First-principles data

hcp Hf in P63/mmc (at 4 GPa) was studied in revPBE, where its lowest zone-centre optic mode frequency (negative when imaginary) equals 81.68 1/cm.

alpha-elemental gallium was studied in optB88-vdW, where its lowest zone-centre optic mode frequency (negative when imaginary) equals 44.59 1/cm.

Within PBEsol, C$_2$SiZr in R3m, rhombohedral is found to have a lowest zone-centre optic mode frequency (negative when imaginary) of 128.6 1/cm.

hexagonal close-packed rhenium (under 2 GPa pressure) was studied in EAM (force field), where its lowest zone-centre optic mode frequency (negative when imaginary) equals 126.9 1/cm.

wurtzite indium mononitride (strained +0.75% in shear between [11-20] and [0001]) was studied in PBE+D3(BJ), where its lowest zone-centre optic mode frequency (negative when imaginary) equals 78.41 1/cm.

Cu$_2$GaInO$_4$ in R-3m, rhombohedral was studied in PBEsol, where its lowest zone-centre optic mode frequency (negative when imaginary) equals 41.26 1/cm.

Within PBEsol, GeMg$_2$O$_6$Ti in R3, rhombohedral is found to have a lowest zone-centre optic mode frequency (negative when imaginary) of 197.9 1/cm, an orientationally averaged electronic relative permittivity ε$_r$,∞ of 4.295, a mean long-wavelength refractive index of 2.072 and an optical birefringence (extraordinary minus ordinary) of -0.219.

BGaP$_2$ in R3m, rhombohedral was studied in r2SCAN, where its lowest zone-centre optic mode frequency (negative when imaginary) equals 127.4 1/cm.

Within PET-OMat-S (machine-learned potential), TaTiW$_2$ in Cmm2, orthorhombic is found to have a lowest zone-centre optic mode frequency (negative when imaginary) of 67.71 1/cm.

B1 hafnium(III) nitride (-0.8% strain applied along the [110] axis) was studied in PET-OMat-S (machine-learned potential), where its lowest zone-centre optic mode frequency (negative when imaginary) equals 472.9 1/cm.

AlB2-type NbB2 in P6/mmm (+0.5% uniaxial strain along [0001]) was studied in r2SCAN, where its lowest zone-centre optic mode frequency (negative when imaginary) equals 422.5 1/cm, its ρ$_{ab}$ (phonon-limited, 300 K) equals 9.969 μΩ·cm, its c-axis ρ$_e$-ph at room temperature equals 10.14 μΩ·cm, its e-ph coupling constant equals 0.811 and its mean free path of electrons at room temperature equals 6.497 nm. Experimentally, unstrained NbB2 (P6/mmm) has a resistivity of 32 μΩ cm (300 K), a resistivity of 12 μΩ cm (298 K, probably sintered sample) and an electron–phonon coupling constant of 0.36 (polycrystal, by McMillan's formula, McMillan formula from calorimetric Tc and Debye temperature).

Within PBEsol, rock-salt ScS in Fm-3m (+3% biaxial strain in the (111) plane, other dimensions held) is found to have a lowest zone-centre optic mode frequency (negative when imaginary) of 286.6 1/cm.

LaYO$_3$ (lanthanum yttriate) in P3m1, trigonal (under 2.5 GPa pressure) was studied in PBEsol, where its lowest zone-centre optic mode frequency (negative when imaginary) equals 123.5 1/cm and its orientationally averaged electronic relative permittivity ε$_r$,∞ equals 4.728.

Within PBEsol, SnTiY in P4/nmm, tetragonal is found to have a lowest zone-centre optic mode frequency (negative when imaginary) of 84.18 1/cm, a ρ$_{ab}$ (phonon-limited, 300 K) of 48.93 μΩ·cm, a c-axis ρ$_e$-ph at room temperature of 121.9 μΩ·cm, an e-ph coupling constant of 0.298 and a mean free path of electrons at room temperature of 3.574 nm.

half-Heusler hafnium nickel stannide in F-43m, cubic was studied in PW91, where its lowest zone-centre optic mode frequency (negative when imaginary) equals 164.7 1/cm.

CuPt-ordered AlInP$_2$ was studied in PBE, where its lowest zone-centre optic mode frequency (negative when imaginary) equals 78.28 1/cm and its orientationally averaged electronic relative permittivity ε$_r$,∞ equals 9.464.

HfN$_3$Zr$_2$ in P-3m1, trigonal was studied in PBEsol, where its lowest zone-centre optic mode frequency (negative when imaginary) equals 124.4 1/cm, its ρ$_{ab}$ (phonon-limited, 300 K) equals 12.11 μΩ·cm, its c-axis ρ$_e$-ph at room temperature equals 12.78 μΩ·cm, its e-ph coupling constant equals 0.679 and its mean free path of electrons at room temperature equals 6.067 nm.

Within PBE+D3, Be (beryllium) in P6$_3$/mmc, hexagonal (under 5 GPa pressure) is found to have a lowest zone-centre optic mode frequency (negative when imaginary) of 494.6 1/cm.

Cr$_2$Tl in I4/mmm, tetragonal was studied in PET-MAD-S 1.6 (machine-learned potential), where its lowest zone-centre optic mode frequency (negative when imaginary) equals 70.93 1/cm.

MgSiSr in P-6m2, hexagonal was studied in r2SCAN, where its lowest zone-centre optic mode frequency (negative when imaginary) equals 102.1 1/cm.

Within PBEsol, BeZnS2 in P3m1 is found to have a lowest zone-centre optic mode frequency (negative when imaginary) of 107.4 1/cm, an orientationally averaged electronic relative permittivity ε$_r$,∞ of 5.693, an average κ$_L$ at room temperature of 31.64 W/m·K, a κ$_L$ perpendicular to c at room temperature of 34.38 W/m·K, a lattice thermal conductivity parallel to c (300 K) of 26.18 W/m·K and an isotropic average of the lattice thermal conductivity tensor at room temperature in the absence of isotopic disorder of 34.11 W/m·K.

Ge$_2$O$_6$SiZr in Pmm2, orthorhombic was studied in SevenNet-0 (machine-learned potential), where its lowest zone-centre optic mode frequency (negative when imaginary) equals -272.6 1/cm.

NaP$_3$ in R-3m, rhombohedral was studied in PBEsol, where its lowest zone-centre optic mode frequency (negative when imaginary) equals 63.29 1/cm.

L12 GeNi$_3$ in Pm-3m, cubic was studied in SevenNet-0 (machine-learned potential), where its lowest zone-centre optic mode frequency (negative when imaginary) equals 130.3 1/cm.

MgGeN$_2$ (magnesium germanium nitride) in P3m1, trigonal was studied in AM05, where its lowest zone-centre optic mode frequency (negative when imaginary) equals 154.1 1/cm.

Within PBEsol, Ge$_3$Nb in I4/mmm, tetragonal is found to have a lowest zone-centre optic mode frequency (negative when imaginary) of 57.50 1/cm.

Within PBE, GaAlBAs3 in P3m1 (+1.6% biaxial strain in the (0001) plane) is found to have a lowest zone-centre optic mode frequency (negative when imaginary) of 61.03 1/cm.

TiSiC2 in P3m1 was studied in PBEsol, where its lowest zone-centre optic mode frequency (negative when imaginary) equals 200.3 1/cm.

Within PBEsol, TiCu2Pt in Fm-3m is found to have a lowest zone-centre optic mode frequency (negative when imaginary) of 158.1 1/cm.

Within PBEsol, AlCu in P4/nmm, tetragonal is found to have a lowest zone-centre optic mode frequency (negative when imaginary) of 143.5 1/cm.

Within PBE+D3(BJ), GaInSSe in P-3m1, trigonal (biaxially strained by +3.6% in the (0001) plane) is found to have a lowest zone-centre optic mode frequency (negative when imaginary) of 22.87 1/cm.

Within PBEsol, AlGaSb$_2$ in P-4m2, tetragonal (biaxially strained by +0.75% in the (001) plane) is found to have a lowest zone-centre optic mode frequency (negative when imaginary) of 57.59 1/cm, an average κ$_L$ at room temperature of 33.27 W/m·K, a κ$_L$ perpendicular to c at room temperature of 34.73 W/m·K, a lattice thermal conductivity parallel to c (300 K) of 30.37 W/m·K and an isotropic average of the lattice thermal conductivity tensor at room temperature in the absence of isotopic disorder of 33.99 W/m·K.